Computed values

Crystal & Space group & Case & Theory & Remark & Result & expt. \\
\hline
Cs₂Ca₂PAs & P4mm, no. 99 & Bi dopant on a P site (BiP), 12.5% Bi substitution & HSE06 hybrid DFT & - & calculated widest DOS gap near the Fermi level EF 2.146 eV; calculated E_gap (HOMO-LUMO) 2.146 eV & - \\
La2Al3Sn & Pmm2 & 119Sn Mössbauer spectrum & r2SCAN meta-GGA & - & Sn Mössbauer isomer shift with respect to CaSnO₃ or SnO₂ 1.69 mm/s; Sn Mössbauer ΔEQ 0.44 mm/s; electric field gradient Vzz at Sn -5.32 ×10²¹ V/m²; asymmetry parameter of the electric field gradient at Sn 0.01 & - \\
Ba₃As₂Se₆ & R3c, no. 161 & - & r²SCAN+rVV10 & - & atomic volume 31.0 Å³/atom & - \\
ZrCl₃ & P6₃/mcm, no. 193 & - & DFT (PBE) & - & spin moment per Zr atom 0.00 μB & - \\
(100)-oriented Zr₄Co₂In₅ surface & P2/m, no. 10 & - & r2SCAN meta-GGA & - & surface energy σ 1.18 J m-2 & - \\
GdAuIn & P6̄2m, no. 189 & - & r2SCAN meta-GGA & - & DOS(EF) 0.37 per eV per atom & - \\
Ni₂MnTiO₆ & R3, no. 146 & - & r²SCAN+U & - & atomic volume 9.7 Å³/atom & - \\
Mn₂HgC & R3̄m, no. 166 & - & mBEEF & - & magnetic moment per atom 1.36 μB per atom & - \\
Fe2VSn & Fm-3m & - & r2SCAN meta-GGA & - & position of the reflectivity dip 700 nm; reflectance at the dip 52 % & - \\
Cu₆Zn₅Ga & Cmmm, no. 65 & - & r2SCAN meta-GGA & - & interband contribution to ε2 at 0.5 eV 30; interband contribution to ε2 at 0.75 eV 7.1; interband contribution to ε2 at 1 eV 2.9; interband contribution to ε2 at 1.25 eV 1.6; interband contribution to ε2 at 1.5 eV 1.1; interband contribution to ε2 at 2 eV 3.9 & - \\
tetragonal TiIr & - & - & DFT (PBEsol) & - & atomic volume 14.6 Å³/atom & volume 15.21 Å³/atom (diffraction) \\
Bi₂TeS₅ & Cmcm, no. 63 & - & r²SCAN + SOC & The undoped crystal's own electrons and holes change the coefficient by 10 μV/K or more up to 10¹⁹ per cm³ at 600 K and up to 10²⁰ at 900 K, and the second set's often at heavier doping and lower temperature too. Those values, of which some even have their sign reversed, hang on the gap, and on giving electrons and holes the same relaxation time. r2SCAN usually makes a gap too narrow. HSE06 gives these bands a gap of 0.59 eV & ratio of electrical conductivity to relaxation time at room temperature without doping 0.0043 ×10¹⁸ per Ω m s; ratio of electrical conductivity to relaxation time at 600 K without doping 0.49 ×10¹⁸ per Ω m s; ratio of electrical conductivity to relaxation time at 900 K without doping 2.8 ×10¹⁸ per Ω m s & - \\
BaLaFe₂O₆ & P4/mmm, no. 123 & - & r²SCAN+U & - & atomic volume 12.2 Å³/atom & - \\
alarsite (AlAsO₄) & - & -0.75% (0001) biaxial strain & r2SCAN meta-GGA & - & lowest ω_opt(Γ) (< 0 if imaginary) 49.11 1/cm & - \\
BaSrTa₂O₆ & P4/mmm, no. 123 & - & MACE-MPA-0 (machine-learned potential) & - & lowest ω_opt(Γ) (< 0 if imaginary) 60.59 1/cm & - \\
CuPd₃O₄ & Pmna, no. 53 & - & Slack's formula on r²SCAN+rVV10's elastic constants & - & lattice thermal conductivity estimated with the Slack equation at room temperature 0.9 W m-1 K-1 & - \\